How well do first-principles methods describe cubic NiP2 (Pa-3)?

### Lattice constant a
| source | value | notes |
|---|---|---|
| PBEsol | 5.396 Å | calculated |
| r2SCAN | 5.436 Å | calculated |
| measured | 5.471 Å | pyrite, single crystal |
| measured | 5.483 Å | pyrite, 298 K |

### Heat capacity at 300 K
| source | value | notes |
|---|---|---|
| r²SCAN, quasi-harmonic to first order, at constant pressure, with the electrons' part, if any | 62.7 J/(K mol NiP2) | calculated |
| PET-OMAD-S (machine-learned potential) | 63.51 J/(K mol NiP2) | calculated |
| r2SCAN | 62.31 J/(K mol NiP2) | calculated |
| PBEsol | 62.55 J/(K mol NiP2) | calculated |
| measured | 66.96 J/(mol K) | heat capacity, cubic pyrite type, ceramic, 303.64 K, calorimetry with 4He cooling |

### Density
| source | value | notes |
|---|---|---|
| r2SCAN | 4.98 g/cm³ | calculated |
| LDA | 5.2 g/cm³ | calculated |
| HSE06 | 5.07 g/cm³ | calculated |
| r²SCAN+rVV10 | 5.01 g/cm³ | calculated |
| PBE | 4.91 g/cm³ | calculated |
| PBEsol | 5.1 g/cm³ | calculated |
| measured | 4.7 g/cm³ | pyrite |
| measured | 4.86 g/cm³ | pyrite, 298 K |